Calculations on hydroxyl topaz (Al2SiO4(OH)2) in Pnma with LAK yield a polycrystalline shear modulus G of 114 GPa, an isotropic Young's modulus of 279 GPa, an isotropic Poisson ratio ν of 0.222, an elastic stiffness coefficient c11 of 364 GPa, an elastic stiffness coefficient c12 of 86.8 GPa and an elastic stiffness coefficient c13 of 125 GPa.
Measurements on SrClF (P4/nmm) find a C11 of 93.8 GPa (ultrasonic and Brillouin scattering) and a C12 of 29.6 GPa (ultrasonic and Brillouin scattering). Calculations on matlockite-type SrClF with vdW-DF3-opt2 yield a polycrystalline shear modulus G of 28.1 GPa, an isotropic Young's modulus of 72.1 GPa, an isotropic Poisson ratio ν of 0.285, an elastic stiffness coefficient c11 of 94.8 GPa, an elastic stiffness coefficient c12 of 30.6 GPa and an elastic stiffness coefficient c13 of 43.0 GPa.
With rev-vdW-DF2, we obtain for CuSiO3·H2O in R-3 a polycrystalline shear modulus G of 39.2 GPa, an isotropic Young's modulus of 103 GPa, an isotropic Poisson ratio ν of 0.311, an elastic stiffness coefficient c11 of 146 GPa, an elastic stiffness coefficient c12 of 68.4 GPa and an elastic stiffness coefficient c13 of 57.5 GPa.
When Ge (Fd-3m) is measured, the shear modulus is 53 GPa, the Young's modulus is 131.6 GPa (isotropic aggregate from single-crystal elastic constants), the Poisson's ratio is 0.26 (296 K), the C11 is 129.2 GPa (single crystal, 293 K, ultrasonic) and the C12 is 48.2 GPa (diamond, 298 K). Calculations on diamond-cubic Ge in Fd-3m with B3LYP yield a polycrystalline shear modulus G of 52.6 GPa, an isotropic Young's modulus of 123 GPa, an isotropic Poisson ratio ν of 0.166, an elastic stiffness coefficient c11 of 114 GPa, an elastic stiffness coefficient c12 of 34.6 GPa and an elastic stiffness coefficient c13 of 34.6 GPa.